First-principles data

| formula | space group | case | functional | average volume per atom [A^3/atom] | experiment |
|---|---|---|---|---|---|
| cubic ordered Sr0.5Ca0.5Mg2 | F-43m, #216 | - | DFT (r2SCAN) | 29.9 | - |
| tetragonal Ag2BeSnSe4 | I-4, #82 | - | r2SCAN+rVV10 | 24.1 | - |
| monoclinic InSn4Bi | C2/m, #12 | - | DFT (r2SCAN) | 28.4 | - |
| tetragonal CuMg2GaS4 | I-42m, #121 | - | DFT (r2SCAN) | 20.5 | - |
| monoclinic NbMoW5 | Cm, #8 | (001) in-plane biaxial strain of -1.5% | DFT (r2SCAN) | 15.9 | - |
| WMn5Al2 | P4/mmm | - | DFT (r2SCAN) | 14.1 | - |
| monoclinic Fe6CoNi5 | P2/m, #10 | external pressure of 6 GPa | PET-OMat-S (machine-learned potential) | 10.2 | - |
| tetragonal CsAlF4 | P4/mmm, #123 | - | PET-MAD-S 1.6 (machine-learned potential) | 15.0 | CsAlF4 (P-62m): volume = 16.12 Å³/atom (diffraction) |
| rhombohedral Zn6Sc5N9 | R-3m, #166 | - | DFT (r2SCAN) | 11.4 | - |
| tetragonal LaScAl | P4/nmm, #129 | - | DFT (r2SCAN) | 26.6 | - |
| NaCd2AlO4 | Pmn21 | - | DFT (r2SCAN) | 14.2 | - |
| tetragonal La3ZnCd2 | P4/mmm, #123 | - | DFT (r2SCAN) | 28.9 | - |
| cubic NbSe2 | Pa-3, #205 | - | GFN1-xTB (tight binding) | 19.3 | NbSe2 (P-6m2): volume = 21.56 Å³/atom (diffraction) |
| Ag2MgSiTe4 | Pc | - | DFT (r2SCAN) | 31.3 | - |
| tetragonal In2AlSb3 | I4/mmm, #139 | under uniaxial strain of -1.5% in the [110] direction | DFT (r2SCAN) | 26.4 | - |
| TaNb2C3 | I4/mmm | - | DFT (r2SCAN) | 11.2 | - |
| Hf2Ta4Si3Ge | Amm2 | - | DFT-PBEsol | 16.2 | - |
| ZrSi2 | Cmcm | +1.5% uniaxial strain along [100] | DFT-PBEsol | 16.4 | unstrained ZrSi2 (Cmcm): volume = 16.71 Å³/atom (diffraction) |
| trigonal In3Al3As2Sb4 | P3m1, #156 | - | PET-MAD-S 1.6 (machine-learned potential) | 29.9 | - |
| triclinic Li2AgNiCl6 | P1, #1 | - | r2SCAN+U | 20.0 | - |
| tetragonal LaPd2Bi2 | P4/nmm, #129 | - | r2SCAN+rVV10 | 24.5 | - |
| Cs5SiBiAs2 | P21/m | - | DFT (r2SCAN) | 43.2 | - |
| monoclinic La8IrIn2 | C2/m, #12 | - | DFT (r2SCAN) | 31.8 | - |
| tetragonal ordered Mg0.5Zn0.5O | I41/amd, #141 | (001) in-plane biaxial strain of -2.25% | PET-MAD-S 1.6+D3(BJ) (machine-learned potential) | 9.2 | - |
| monoclinic Pb3Ge2HgTe6 | C2/m, #12 | - | DFT-PBEsol | 29.6 | - |
| Sr2YAgSe4 | P2/m | - | hybrid DFT (HSE06) | 27.3 | - |
| baddeleyite TiO2 | - | - | DFT (r2SCAN) | 9.7 | volume = 8.68 Å³/atom (diffraction) |
| TiMoGe4 | C2/m | - | r2SCAN+SOC | 15.5 | - |
| ZnGaSnAs3 | Imm2 | - | hybrid DFT (HSE06) | 24.7 | - |
| Ga3N2O2F11 | C2/m | - | r2SCAN+rVV10 | 12.5 | - |
| ZnFeF4 | Cmmm | - | r2SCAN+U | 11.9 | - |
| monoclinic Dy2Si2O7 | C2/m, #12 | - | DFT (r2SCAN) | 13.1 | Dy2Si2O7 (P-1): volume = 12.03 Å³/atom (293 K, diffraction) |